1. ZrCuCsCl6 in R3m, no. 160: r2SCAN+rVV10 volume 29.8 A^3/atom
2. L12 Pt3Y in Pm-3m: PET-OMat-S (machine-learned potential) volume 17.5 A^3/atom; vs measured: volume 16.93 Å³/atom (diffraction)
3. RuNiSi4 in P4/nmm, no. 129, 2/2 superlattice: PET-OMat-S (machine-learned potential) volume 14.3 A^3/atom
4. K2S3O10 in C2, no. 5: PBE volume 19.7 A^3/atom